tetragonal Al<sub>2</sub>GeTe (I-42d, No. 122) / r2SCAN+rVV10, quasi-harmonic to first order, at constant pressure, with the electrons' part, if any / r2SCAN isobaric heat capacity at 300 K 90.8 J/(mol K)
3C-SiC / r2SCAN, quasi-harmonic to first order, at constant pressure, with the electrons' part, if any / r2SCAN isobaric heat capacity at 300 K 26.8 J/(mol K) [experiment: heat capacity 26.8 J/(mol K) (β (3C), single crystal)]
monoclinic WGeAs (C2/m, No. 12) / r2SCAN, quasi-harmonic to first order, at constant pressure, with the electrons' part, if any / r2SCAN isobaric heat capacity at 300 K 70.5 J/(mol K)
BaTi4O9 (Pmmn) / r2SCAN, quasi-harmonic to first order, at constant pressure, with the electrons' part, if any / r2SCAN isobaric heat capacity at 300 K 269 J/(mol K)
triclinic BaGa<sub>2</sub>SiSe<sub>6</sub> (P1, No. 1) / r2SCAN, quasi-harmonic to first order, at constant pressure, with the electrons' part, if any / r2SCAN isobaric heat capacity at 300 K 235 J/(mol K)
cubic Tb<sub>4</sub>MgGa<sub>6</sub>Al<sub>6</sub> (Im-3m, No. 229) / r2SCAN, quasi-harmonic to first order, at constant pressure, with the electrons' part, if any / r2SCAN isobaric heat capacity at 300 K 411 J/(mol K)
cubic Co<sub>2</sub>VSb (Fm-3m, No. 225) / r2SCAN, quasi-harmonic to first order, at constant pressure, with the electrons' part, if any / r2SCAN isobaric heat capacity at 300 K 96.0 J/(mol K)
orthorhombic CaNi<sub>2</sub>Al (Pmma, No. 51) / r2SCAN, quasi-harmonic to first order, at constant pressure, with the electrons' part, if any / r2SCAN isobaric heat capacity at 300 K 95.6 J/(mol K)
cubic Ca<sub>6</sub>SnO<sub>8</sub> (Fm-3m, No. 225) / r2SCAN, quasi-harmonic to first order, at constant pressure, with the electrons' part, if any / r2SCAN isobaric heat capacity at 300 K 312 J/(mol K)
rhombohedral Li<sub>4</sub>IrGa<sub>2</sub> (R-3m, No. 166) / r2SCAN, quasi-harmonic to first order, at constant pressure, with the electrons' part, if any / r2SCAN isobaric heat capacity at 300 K 158.2 J/(mol K)
cubic CaAuBi / r2SCAN, quasi-harmonic to first order, at constant pressure, with the electrons' part, if any / r2SCAN isobaric heat capacity at 300 K 75.3 J/(mol K)
orthorhombic Ti<sub>6</sub>Ge<sub>5</sub> (Ibam, No. 72) / r2SCAN, quasi-harmonic to first order, at constant pressure, with the electrons' part, if any / r2SCAN isobaric heat capacity at 300 K 261 J/(mol K)
orthorhombic Pb<sub>2</sub>Sb<sub>2</sub>O<sub>7</sub> (Ima2, No. 46) / r2SCAN, quasi-harmonic to first order, at constant pressure, with the electrons' part, if any / r2SCAN isobaric heat capacity at 300 K 220 J/(mol K) [experiment: Pb2Sb2O7 (phase not stated): heat capacity 215 J/(mol K) (298.15 K)]
zinc-blende BeSe / r2SCAN, quasi-harmonic to first order, at constant pressure, with the electrons' part, if any / r2SCAN isobaric heat capacity at 300 K 40.0 J/(mol K)
cubic ordered W<sub>0.25</sub>Mo<sub>0.75</sub> (Pm-3n, No. 223) / r2SCAN, quasi-harmonic to first order, at constant pressure, with the electrons' part, if any / r2SCAN isobaric heat capacity at 300 K 23.9 J/(mol K)
palmierite-type Ba<sub>3</sub>V<sub>2</sub>O<sub>8</sub> / r2SCAN+rVV10, quasi-harmonic to first order, at constant pressure, with the electrons' part, if any / r2SCAN isobaric heat capacity at 300 K 259 J/(mol K)
beta-Sr2SiO4 (P21/c) / r2SCAN, quasi-harmonic to first order, at constant pressure, with the electrons' part, if any / r2SCAN isobaric heat capacity at 300 K 133.0 J/(mol K) [experiment: heat capacity 134.3 J/(mol K) (298.15 K, evaluated compilation)]
rhombohedral LaHf<sub>3</sub>N<sub>4</sub> (R-3m, No. 166) / r2SCAN, quasi-harmonic to first order, at constant pressure, with the electrons' part, if any / r2SCAN isobaric heat capacity at 300 K 164.8 J/(mol K)
AlB2-type CrB<sub>2</sub> (P6/mmm, No. 191) / r2SCAN, quasi-harmonic to first order, at constant pressure, with the electrons' part, if any / r2SCAN isobaric heat capacity at 300 K 48.0 J/(mol K) [experiment: heat capacity 52.5 J/(mol K)]
tetragonal Zn<sub>3</sub>GeP<sub>2</sub>Se<sub>2</sub> (P-4m2, No. 115) / r2SCAN+rVV10, quasi-harmonic to first order, at constant pressure, with the electrons' part, if any / r2SCAN isobaric heat capacity at 300 K 183.2 J/(mol K)
cubic BaOsO<sub>3</sub> (Pm-3m, No. 221) / r2SCAN, quasi-harmonic to first order, at constant pressure, with the electrons' part, if any / r2SCAN isobaric heat capacity at 300 K 108.0 J/(mol K)
rhombohedral Bi (R-3m) / r2SCAN+rVV10, quasi-harmonic to first order, at constant pressure, with the electrons' part, if any / r2SCAN isobaric heat capacity at 300 K 25.0 J/(mol K) [experiment: heat capacity 25.52 J/(mol K) (α-As type, 298 K)]
orthorhombic FeCo<sub>2</sub>Sn<sub>3</sub> (Pmma, No. 51) / r2SCAN, quasi-harmonic to first order, at constant pressure, with the electrons' part, if any / r2SCAN isobaric heat capacity at 300 K 148.8 J/(mol K)
trigonal Li<sub>3</sub>Pd<sub>2</sub>Tl<sub>4</sub> (P-3m1, No. 164) / r2SCAN, quasi-harmonic to first order, at constant pressure, with the electrons' part, if any / r2SCAN isobaric heat capacity at 300 K 231.3 J/(mol K)